rhombohedral Ir1 Pt2 Sn4 (R-3m, #166) by DFT-r2SCAN -> theoretical band gap in the presence of spin-orbit coupling 0.00 eV
MgGe0.625Si0.375As2 (I-42d), random alloy by DFT-HSE06 -> theoretical band gap in the presence of spin-orbit coupling 1.75 eV
Sc5AsTe5 (C2/m) by DFT-HSE06 -> theoretical band gap in the presence of spin-orbit coupling 0.00 eV
χ-phase Ti5Re24 by DFT-r2SCAN -> theoretical band gap in the presence of spin-orbit coupling 0.00 eV; vs measured: band gap = 0 eV (a metal, no gap)